DFT results

At the r2SCAN meta-GGA level, trigonal K₂Ag₃BH₄ (space group P3m1, #156) shows a net magnetization of 0.00 μ_B/atom.
At the r2SCAN meta-GGA level, Gd2BeB2C2 (space group Cmmm) shows a calculated electronic band gap of 0.00 eV.
At the r2SCAN+rVV10 level, monoclinic Ta₂O₃(C₂O₄)₂ (space group C2/m, #12) shows a net magnetization of 0.00 μ_B/atom.
According to PET-OMat-S (machine-learned potential), AlB2-type TiB2 (space group P6/mmm) (-1% biaxial strain in the (0001) plane) has a lowest q = 0 optical phonon frequency ν_opt (minus sign if imaginary) of 509.1 cm⁻¹.
According to r2SCAN+D4, monoclinic BiPtTe₅Br₃ (space group Cc, #9) has a calculated density of 6.65 g/cc and an energy relative to competing phases of 109 meV atom⁻¹.
At the HSE06 hybrid DFT level, a neutral v_As center (site 3 of 4) in monoclinic In₅PAs₄ (space group Cm, #8) (calculated in a cell of 30 atoms) shows a calculated largest eigenvalue gap in the neighborhood of the Fermi level of 0.309 eV, a calculated gap between the highest occupied and lowest unoccupied levels of 0.000 eV, a net μ_spin per cell of 0.998 Bohr magnetons and a maximum atom-resolved spin moment of 0.111 Bohr magnetons.
According to r2SCAN+rVV10, tetragonal PbHBr (space group P4/nmm, #129) has a calculated density of 7.63 g/cc, an energy relative to competing phases of 154 meV atom⁻¹ and a cohesive energy (E_coh) of 2.68 eV atom⁻¹.
At the r2SCAN meta-GGA level, tetragonal NbMoN (space group P4/nmm, #129) shows a calculated density of 9.04 g/cc, an energy relative to competing phases of -11 meV atom⁻¹ and a density of states at the Fermi level of 0.271 per eV per atom.
According to r2SCAN+rVV10, tetragonal BaAl₂Se₄ (space group P4/nbm, #125) has a calculated density of 4.23 g/cc, an energy relative to competing phases of -56 meV atom⁻¹ and a cohesive energy (E_coh) of 4.45 eV atom⁻¹. As measured, BaAl2Se4 (P4/nnc) has a density of 4.18 g/cm³ (directly measured density).
At the MACE-MPA-0 (machine-learned potential) level, the (010) surface of orthorhombic NiCu₅ (space group Cmmm, #65) (d_slab = 15.9 Å) shows a surface energy γ of 1.41 J m-2.
According to DFT (PBEsol), tetragonal RuCuAl₂ (space group P4/mmm, #123) has a lowest q = 0 optical phonon frequency ν_opt (minus sign if imaginary) of 144.8 cm⁻¹, a ρph(300 K) in the ab plane of 8.650 μΩ·cm, a c-axis electron-phonon resistivity at 300 K of 11.19 μΩ·cm, an electron-phonon coupling parameter of 0.300 and a mean free path of electrons at 300 K of 15.46 nm.
According to DFT (PBEsol), cubic TiCo₄Al (space group F-43m, #216) has a DOS within ~0.4 eV of EF of 1.313 states/eV per atom.
According to r2SCAN+rVV10, PoTe2 (space group P-3m1) has an exfoliation energy normalised by in-plane area of 20.2 meV/Å².
According to HSE06 hybrid DFT, tetragonal NaCaBi (space group P4/nmm, #129) has a net magnetization of 0.00 μ_B/atom.
At the rSCAN level, monoclinic NbTi₃O₈ (space group P2/m, #10) ((010) in-plane biaxial strain of +2%, no out-of-plane cell relaxation) shows a calculated electronic band gap of 0.00 eV.
According to CHGNet 0.3.0 (machine-learned potential), fcc Li has a V/N of 20.6 Å³/atom. When Li (Fm-3m) is measured, the volume is 21.35 Å³/atom (diffraction).
According to r2SCAN+rVV10, hexagonal VBr₃ (space group P6₃/mcm, #193) has a V/N of 27.9 Å³/atom.
According to DFT (PBE), tetragonal VMoO₅ (space group P4/nmm, #129) has a calculated direct band gap of 0.71 eV. In the lab, VMoO5 (P4/n) shows an optical gap of 0.9 eV (direct allowed extrapolation, lower of two edges, photoacoustic spectroscopy).
According to PET-OMat-S (machine-learned potential), orthorhombic MnCoPtNi (space group Pmmm, #47) has a B0 of 119 GPa.
According to r2SCAN meta-GGA, hexagonal RhGe (space group P6₃/mmc, #194) has a calculated density of 9.23 g/cc, an energy relative to competing phases of 77 meV atom⁻¹, a cohesive energy (E_coh) of 5.14 eV atom⁻¹ and a density of states at the Fermi level of 0.35 per eV per atom. In the lab, RhGe (Pnma) shows a density of 9.8 g/cm³.
According to r2SCAN meta-GGA, monoclinic NdHo₃S₆ (space group P2₁/m, #11) (remark: 4f moments left out) has a net magnetization of 0.00 μ_B/atom.
According to r2SCAN+U fit to orders, Monte Carlo, tetragonal MnPdF₄ (space group P-42₁m, #113) has a Néel point from a spin-model fit to magnetic orders of 163 K.
According to r2SCAN+U, MnRhO3 (space group C2) has a net magnetization of 0.00 μ_B/atom.
At the HSE06 hybrid DFT level, trigonal CdZnO₂ (space group P3m1, #156) shows a calculated Eg^dir of 1.467 eV.
At the DFT (PBEsol) level, cubic Na₄HF₃ (space group Pm-3m, #221) shows a Voigt–Reuss–Hill shear modulus of 28.70 GPa, a Young's modulus (Voigt–Reuss–Hill average) of 70.31 GPa, a highest Gamma-point phonon wavenumber of the calculated cell of 788.7 cm⁻¹, a ΔE_mix vs. Fm-3m NaF and Fm-3m NaH of 3.891 meV atom⁻¹, a νH of 0.225 and a longitudinal sound velocity vl (polycrystalline) of 5.730 km s⁻¹.
According to HSE06 hybrid DFT, cubic SiGe₇ (space group P-43m, #215) ((111) in-plane biaxial strain of +1.6%, no out-of-plane cell relaxation) (remark: doubtful: the step to a band edge, which was taken from another method's bands, may not hold here) has a calculated Eg^dir of 0.555 eV.
At the r2SCAN meta-GGA level, Na2AuBi (space group Cmme) shows a calculated direct band gap of 0.51 eV.
According to r2SCAN, from the optical spectrum, AgHg2NbF6 (space group P-31m) has a plasma frequency of the Drude term of 4.22 eV.
According to r2SCAN+rVV10, rhombohedral Bi₂GeTe₄ (space group R-3m, #166) has a calculated density of 7.24 g/cc, an energy relative to competing phases of 23 meV atom⁻¹ and a cohesive energy (E_coh) of 2.93 eV atom⁻¹. As measured, it has a density of 7.512 g/cm³ (trigonal, calculated from X-ray cell).
According to r2SCAN+rVV10, orthorhombic PbIBr (space group Pnma, #62) has a V/N of 33.6 Å³/atom.
According to HSE06 hybrid DFT, monoclinic NaZr₂N₃ (space group Cm, #8) has a calculated direct band gap of 2.26 eV.
At the r2SCAN meta-GGA level, monoclinic Y₂Fe₉S₈ (space group C2/m, #12) shows a net magnetization of 1.47 μ_B/atom.